| Crystal | Symmetry | Case | Functional | Result | experiment |
|---|---|---|---|---|---|
| Ba3As14 | P21/c | Si on As's site, site 4e at 0.34 0.72 0.72 | HSE | transition level ε(+/-) measured from the VBM 0.58 eV; transition level ε(+/-) measured down from the CBM 1.18 eV | - |
| Rb2PbNiCl6 | Fm-3m, No. 225 | - | r²SCAN+U+rVV10 | theoretical Eg (direct) 2.63 eV; theoretical fundamental gap including spin–orbit effects 2.43 eV | - |
| Sr6IrAu | C2/m, No. 12 | - | r²SCAN+rVV10 | real part of the dielectric function at 633 nm -5.6; dielectric loss factor ε″ at 633 nm wavelength 9.4 | - |
| YMg2ZrAu4 | P4/mmm, No. 123 | - | r²SCAN | energy below which phonons contribute half of the electrical resistivity at 77 K 5.3 meV | - |
| InGa5P3As3 | P3m1, No. 156 | - | PET-OMat-S (machine-learned potential) | softest optical mode frequency at q = 0 (negative if unstable) 34.59 cm-1 | - |
| Ba2Cu2TeSF2 | P4mm, No. 99 | - | r²SCAN | NLO coefficient d_powder 4.18 pm/V; maximum SHG coefficient d for parallel pump and harmonic polarizations 4.96 pm/V; Miller coefficient 0.043 pm/V | - |
| YVRh2Bi2 | Pmn2_1, No. 31 | - | HSE | theoretical energy band gap 0.90 eV | - |
| Au3SnP7 | P2_1/m, No. 11 | substitutional selenium impurity at the phosphorus site (Se(P)), Wyckoff position 4f (0.28, 0.09, 0.2) | DD-RSH-CAM | transition level ε(+/0) measured from the VBM 0.38 eV; transition level ε(+/0) measured down from the CBM 0.01 eV | - |
| langasite-type Sr3Ga3TaSi2O14 | - | - | r²SCAN | volume 13.2 Å³ per atom | volume = 13.15 Å³/atom (diffraction) |
| C6H16O14 | P-1, No. 2 | under an applied pressure of 2 GPa | HSE06+D3 | theoretical energy band gap 7.01 eV | - |
| Bi3W2SbO12 | P1, No. 1 | - | r²SCAN | electron Fröhlich coupling constant 3.53; polaron binding energy for electrons 192 meV; hole Fröhlich parameter αh 5.77; average longitudinal optical (LO) phonon energy 51 meV | - |
| Pd3CuAu4 | C2/m, No. 12 | - | r²SCAN | volume 15.8 Å³ per atom | - |